Calculated properties

Y6Sr13F43 [R3, #146]; HSE06 hybrid DFT; calculated Eg (direct) 2.00 eV
HfTi3C2Sb2 [P3m1]; r2SCAN meta-GGA; Hf 5d contribution to N(EF) in states per eV per Hf atom 0.50; Ti 3d contribution to N(EF) in states per eV per Ti atom 1.02; C 2p contribution to N(EF) in states per eV per C atom 0.082; Sb 5s contribution to N(EF) in states per eV per Sb atom 0.025; Sb 5p contribution to N(EF) in states per eV per Sb atom 0.54
ZnNiY2Si2 [Pmm2, #25], at p = 2.5 GPa; r2SCAN meta-GGA; lowest zone-centre optic mode frequency (negative when imaginary) 115.0 cm^-1
Sr3Ni7N4 [Immm]; r2SCAN meta-GGA; DOS(EF) 0.35 per eV per atom
Au7Mg [Fm-3m, #225]; r2SCAN meta-GGA; average Bader volume of Mg 5.8 Å^3; average Bader volume of Au 19.1 Å^3
CdP2 [Pna21, #33], under biaxial strain of +1% in the (100) plane; HSE12; calculated energy gap 2.39 eV; vs measured: unstrained CdP2 (P43212): band gap 2.02 eV (single crystal, 293 K)
TiFeIrIn [F-43m]; PET-OMat-S (machine-learned potential); isotropic shear modulus μ (Hill approximation) 73.56 GPa; Young's modulus (Voigt–Reuss–Hill average) 192.0 GPa; stiffness matrix element C11 235.1 GPa; stiffness matrix element C12 128.9 GPa; stiffness matrix element C44 91.51 GPa; Hill-averaged Poisson ratio 0.305
Au2SbS2 [C2/m, #12]; HSE06 with spin–orbit coupling; undoped electrical conductivity over relaxation time at 600 K 0.00012 ×10¹⁸ per Ω m s; undoped electrical conductivity over relaxation time at 900 K 0.010 ×10¹⁸ per Ω m s
thortveitite-type Sc2Ge2O7 [C2/m, #12], free carriers (electrons); HSE06 with spin–orbit coupling; Seebeck coefficient at 600 K and a carrier concentration of 1e+18 cm⁻³ -565 μV/K; Seebeck coefficient at 600 K and a carrier concentration of 1e+19 cm⁻³ -370 μV/K; Seebeck coefficient at 600 K and a carrier concentration of 1e+20 cm⁻³ -203 μV/K; Seebeck coefficient at 600 K and a carrier concentration of 1e+21 cm⁻³ -106 μV/K
NiSb(0001)/MgBr2(0001) junction; r2SCAN+rVV10; shortest interatomic distance across the interface 2.38 Å; interface dipole Δ 1.78 eV
AuPd4Sr2Sb3 [P-4m2, #115]; r2SCAN meta-GGA; absorption cross section per particle volume (C_abs/V) for a small sphere immersed in water, 400 to 700 nm 28 μm²/μm³; absorption cross section per particle volume (C_abs/V) for a small sphere immersed in water, 700 to 1350 nm 8.7 μm²/μm³
Sn2GeC5 [Pm, #6]; DFT (PBEsol); calculated energy gap 0.00 eV
Fr2CuCl5 [P4/mmm]; DFT (PBEsol); lowest zone-centre optic mode frequency (negative when imaginary) 39.67 cm^-1
Sr3SeS2 [Immm]; HSE06 hybrid DFT; calculated Eg (direct) 3.70 eV; calculated Eg (with SOC) 3.19 eV
TiSmGe [P4/nmm, #129]; r2SCAN meta-GGA; 4p orbital population per Ge atom (occupied states) 3.2; occupied Ge 4p band center relative to the Fermi level -2.18 eV
BaAu4 [C2/m]; r2SCAN meta-GGA; 5p orbital population per Ba atom (occupied states) 6.0; occupied Ba 5p band center relative to the Fermi level -13.52 eV; 5d orbital population per Au atom (occupied states) 9.8; occupied Au 5d band center relative to the Fermi level -4.00 eV